| Formula | Symmetry | expt. | Method | Volume [Å³/atom] |
|---|---|---|---|---|
| Si3I8 | C2 | - | rev-vdW-DF2 | 39 |
| α-tin | Fd-3m, No. 227 | volume 34.19 Å³/atom (diffraction) | LDA | 34 |
| Tc4PH3 | R3m, No. 160 | - | r2SCAN | 9 |
| CsNaO | R-3m | - | rev-vdW-DF2 | 23 |
| HfWAlC | P-6m2, No. 187 | - | PET-OMAD-S (machine-learned potential) | 14 |
| CaRu2Si2 | I4/mmm, No. 139 | - | r2SCAN+rVV10 | 17 |
| alpha-Ti | P63/mmc | volume 17.64 Å³/atom (diffraction) | GFN1-xTB (tight binding) | 18 |
| Ba3PbO5 | P4/mmm | - | r2SCANh | 19 |